Simulation summary

We ran r2SCAN on PdBi2O4 (space group P4/ncc, no. 130) (600 K) and found that its lattice thermal conductivity is 2.6 W/(m K), its monoisotopic lattice thermal conductivity is 2.6 W/(m K), its lattice thermal conductivity κL for 100 nm grains is 2.0 W/(m K), its lattice component of thermal diffusivity is 1.0 mm²/s, its volumetric specific heat at constant volume is 2.47 MJ/(m³ K) and its anharmonic phonon line width in % of frequency (heat-capacity-weighted average) is 4.8.

When FeCaOSe (space group Pnma, no. 62) (300 K) is calculated with r2SCAN, the lattice thermal conductivity is 4.9 W/(m K), the monoisotopic lattice thermal conductivity is 5.0 W/(m K), the lattice thermal conductivity κL for 100 nm grains is 3.0 W/(m K), the lattice component of thermal diffusivity is 2.5 mm²/s, the volumetric specific heat at constant volume is 1.95 MJ/(m³ K) and the anharmonic phonon line width in % of frequency (heat-capacity-weighted average) is 1.7.

When Ga2Mg2BaN4 (space group Cm, no. 8) (600 K) is calculated with r2SCAN, the lattice thermal conductivity is 4.0 W/(m K), the monoisotopic lattice thermal conductivity is 4.0 W/(m K), the lattice thermal conductivity κL for 100 nm grains is 2.8 W/(m K), the lattice component of thermal diffusivity is 1.4 mm²/s, the volumetric specific heat at constant volume is 2.88 MJ/(m³ K) and the anharmonic phonon line width in % of frequency (heat-capacity-weighted average) is 3.0.

We ran r2SCAN+U on VMnBiO5 (space group P-1, no. 2) (600 K) and found that its κL,a is 1.9 W/(m K), its b-axis lattice thermal conductivity is 1.6 W/(m K) and its c-axis lattice thermal conductivity is 2.0 W/(m K).

When Ti3O3N2 (space group Cmc2_1, no. 36) (300 K) is calculated with r2SCAN, the κL,a is 9.1 W/(m K), the b-axis lattice thermal conductivity is 7.5 W/(m K) and the c-axis lattice thermal conductivity is 8.5 W/(m K).

We ran r2SCAN on BiSrO2Br (space group Cmcm, no. 63) (600 K) and found that its κL,a is 1.7 W/(m K), its b-axis lattice thermal conductivity is 0.53 W/(m K) and its c-axis lattice thermal conductivity is 2.7 W/(m K).

We ran r2SCAN on Sc2O2Se (space group P6_3/mmc, no. 194) (300 K) and found that its lattice thermal conductivity is 13 W/(m K), its monoisotopic lattice thermal conductivity is 14 W/(m K), its lattice thermal conductivity κL for 100 nm grains is 9.1 W/(m K), its lattice component of thermal diffusivity is 5.5 mm²/s, its volumetric specific heat at constant volume is 2.39 MJ/(m³ K) and its anharmonic phonon line width in % of frequency (heat-capacity-weighted average) is 1.3.

We ran r2SCAN on CuTiF6 (copper(II) hexafluorotitanate) (space group P-1, no. 2) (300 K) and found that its κL,a is 2.9 W/(m K), its b-axis lattice thermal conductivity is 2.3 W/(m K) and its c-axis lattice thermal conductivity is 3.8 W/(m K).

When Lu2BaTe4 (space group Pnma, no. 62) (300 K) is calculated with r2SCAN+rVV10, the lattice thermal conductivity is 1.8 W/(m K), the monoisotopic lattice thermal conductivity is 1.8 W/(m K), the lattice thermal conductivity κL for 100 nm grains is 1.3 W/(m K), the lattice component of thermal diffusivity is 1.5 mm²/s, the volumetric specific heat at constant volume is 1.20 MJ/(m³ K) and the anharmonic phonon line width in % of frequency (heat-capacity-weighted average) is 1.1.

When ZnScGaO4 (space group R3m) (at 300 K) is calculated with r2SCAN, the lattice thermal conductivity is 14 W/(m K), the monoisotopic lattice thermal conductivity is 15 W/(m K), the lattice thermal conductivity κL for 100 nm grains is 8.0 W/(m K), the lattice component of thermal diffusivity is 5.1 mm²/s, the volumetric specific heat at constant volume is 2.82 MJ/(m³ K) and the anharmonic phonon line width in % of frequency (heat-capacity-weighted average) is 2.0.

We ran r2SCAN on B20 SnRh (600 K) (remark: metallic, and in good metals electrons carry most of the heat; by r2SCAN, their part is 15 W/(m K) at 300 K; the lattice part leaves out scattering by electrons, so may be too high) and found that its lattice thermal conductivity is 1.7 W/(m K), its monoisotopic lattice thermal conductivity is 1.7 W/(m K), its lattice thermal conductivity κL for 100 nm grains is 1.5 W/(m K), its lattice component of thermal diffusivity is 0.69 mm²/s, its volumetric specific heat at constant volume is 2.40 MJ/(m³ K) and its anharmonic phonon line width in % of frequency (heat-capacity-weighted average) is 3.8.

We ran r2SCAN+rVV10 on BeCd4Se5 (space group I-4, no. 82) (300 K) and found that its lattice thermal conductivity is 3.9 W/(m K), its monoisotopic lattice thermal conductivity is 4.0 W/(m K), its lattice thermal conductivity κL for 100 nm grains is 1.7 W/(m K), its lattice component of thermal diffusivity is 2.6 mm²/s, its volumetric specific heat at constant volume is 1.51 MJ/(m³ K) and its anharmonic phonon line width in % of frequency (heat-capacity-weighted average) is 1.4.

As measured, MoSe2 (P63/mmc) has a thermal conductivity of 2.5 W/(m K) (along c, 295 K, time-domain thermoreflectance). We ran r2SCAN+rVV10 on 2H-molybdenum(IV) selenide (300 K) and found that its lattice thermal conductivity is 33 W/(m K), its monoisotopic lattice thermal conductivity is 36 W/(m K), its lattice thermal conductivity κL for 100 nm grains is 14 W/(m K), its lattice component of thermal diffusivity is 18 mm²/s, its volumetric specific heat at constant volume is 1.82 MJ/(m³ K) and its anharmonic phonon line width in % of frequency (heat-capacity-weighted average) is 0.33.

When BeSiAsP (space group Cc) (at 600 K) is calculated with r2SCAN, the κL,a is 30 W/(m K), the b-axis lattice thermal conductivity is 30 W/(m K) and the c-axis lattice thermal conductivity is 32 W/(m K).

We ran r2SCAN+rVV10 on InBaP (space group Pnma, no. 62) (300 K) and found that its lattice thermal conductivity is 3.3 W/(m K), its monoisotopic lattice thermal conductivity is 3.3 W/(m K), its lattice thermal conductivity κL for 100 nm grains is 2.0 W/(m K), its lattice component of thermal diffusivity is 2.5 mm²/s, its volumetric specific heat at constant volume is 1.33 MJ/(m³ K) and its anharmonic phonon line width in % of frequency (heat-capacity-weighted average) is 2.5.

When Cs2PdCl4 (caesium tetrachloropalladate(II)) (space group P4/mmm, no. 123) (300 K) is calculated with r2SCAN+rVV10, the lattice thermal conductivity is 0.77 W/(m K), the monoisotopic lattice thermal conductivity is 0.77 W/(m K), the lattice thermal conductivity κL for 100 nm grains is 0.62 W/(m K), the lattice component of thermal diffusivity is 0.70 mm²/s, the volumetric specific heat at constant volume is 1.10 MJ/(m³ K) and the anharmonic phonon line width in % of frequency (heat-capacity-weighted average) is 6.2.